We ran PBEsol on B2 AuZn (Pm-3m) (+0.8% biaxial strain in the (001) plane) and found that its theoretical band gap E$_{g}$ is 0.00 eV. In the lab, unstrained AuZn (CsCl type, Pm-3m) shows a band gap of 0 eV (a metal, no gap).
We ran PBEsol on monoclinic ZrO$_{2}$ (No. 14) and found that its isotropic shear modulus μ (Hill approximation) is 90.58 GPa, its modulus of elasticity (Hill average) is 232.6 GPa, its ν$_{H}$ is 0.284, its longitudinal sound velocity v$_{l}$ (polycrystalline) is 7.158 km s⁻¹ and its aggregate shear-wave velocity V$_{S}$ is 3.933 km s⁻¹. Measurements on it find a shear modulus of 97 GPa (monoclinic, polycrystal, extrapolated to zero porosity), a Young's modulus of 241 GPa (monoclinic) and a Poisson's ratio of 0.3 (monoclinic, ceramic). Measurements on ZrO2 (phase not stated) find a longitudinal speed of sound of 7020 m/s, or 7.02 km/s (ceramic, sample density 5.70 g/cm3) and a transverse speed of sound of 3660 m/s (ceramic, sample density 5.70 g/cm3).
When a neutral Ge-site vacancy (next to 3 Co and 6 Ti) in Ti$_{3}$Co$_{3}$Ge$_{2}$Si (No. 143) (27-atom cell) is calculated with rev-vdW-DF2, the density of states within about 0.4 eV of the Fermi energy is 0.717 states/eV per atom.
When Ca2CuO3 (Immm) is calculated with rev-vdW-DF2, the average volume per atom is 12.4 A^3/atom. In experiments on it, the volume is 12.56 Å³/atom (diffraction).
We ran the Bethe-Salpeter equation (on r2SCAN's bands) on Sr(PF6)F (P4212) (gap: G0W0) and found that its S$_{1}$ exciton binding energy (BSE) is 1.995 eV, its E(first bright exciton) − E(S$_{1}$) is 23 meV, its energy difference ΔE between the first non-dark singlet state and the lowest singlet state is 23 meV and its ΔE$_{ST}$ is 301.7 meV.
When ScAlN$_{2}$ (No. 156) is calculated with PET-MAD-S 1.6 (machine-learned potential), the lowest ω$_{opt}$(Γ) (< 0 if imaginary) is 208.3 cm^-1, the Tr(κ$_{L}$)/3 at room temperature is 67.12 W/(m K), the κ$_{L}$ perpendicular to c at room temperature is 71.57 W/(m K), the lattice thermal conductivity κ$_{L}$ along c at room temperature is 58.23 W/(m K) and the Tr(κ$_{L}$)/3 at room temperature with zero isotopic mass variance is 67.16 W/(m K).
When 2H-NbS$_{2}$ (No. 194) is calculated with PBEsol, the net magnetization is 0.00 μ_B/atom.
When RbTaO$_{3}$ (No. 148) is calculated with HSE06, the theoretical band gap E$_{g}$ is 6.01 eV.
When GaSb (+3% uniaxial strain along [110]) is calculated with PBE, the lowest ω$_{opt}$(Γ) (< 0 if imaginary) is 201.5 cm^-1.
When K$_{3}$Be$_{4}$As$_{4}$ (No. 187) is calculated with r2SCAN, the calculated density is 2.80 g/cm^3, the cohesive energy is 3.04 eV/atom and the DOS(E$_{F}$) is 0.41 per eV per atom.
We ran r2SCAN+rVV10 on α-TaO(PO$_{4}$) and found that its calculated density is 5.95 g/cm^3 and its cohesive energy is 6.56 eV/atom.
When ThMnCuSi$_{2}$ (No. 131) is calculated with PBE, the calculated density is 8.02 g/cm^3, the ΔE vs. competing phases is 36 meV atom⁻¹, the cohesive energy is 5.13 eV/atom and the DOS(E$_{F}$) is 0.47 per eV per atom.
We ran r2SCAN on Ni2MnTeO6 (R3) and found that its max. atomic moment is 4.02 μB, its spontaneous magnetization is 0.11 T and its energy gain of the FM state over the most stable alternative spin configuration is -50 meV per magnetic atom.
We ran r2SCAN on tetragonal PbTiO$_{3}$ (No. 99) (+1% biaxial strain in the (001) plane) and found that its static dielectric constant κ is 50.4. In the lab, unstrained PbTiO3 (perovskite, P4mm) shows a static permittivity of 200 (approximate value).
When MgFeO$_{2}$ (No. 36) is calculated with r2SCAN+U, the calculated density is 4.69 g/cm^3.
When In (No. 139) is calculated with PBEsol, the density of states within about 0.2 eV of the Fermi energy is 0.449 states/eV per atom, the average v$_{F}$ is 15.10 10⁵ m/s, the elastic tensor component C$_{11}$ is 52.82 GPa, the elastic tensor component C$_{12}$ is 38.69 GPa, the elastic tensor component C$_{13}$ is 42.18 GPa and the elastic tensor component C$_{33}$ is 48.87 GPa. In the lab, In (I4/mmm) shows a C11 of 45.35 GPa (tetragonal, single crystal, 300 K, adiabatic), a C12 of 40.1 GPa (body-centered tetragonal, single crystal, 298 K, adiabatic), a C13 of 40.5 GPa (single crystal, 293 K) and a C33 of 44.4 GPa (single crystal, 293 K).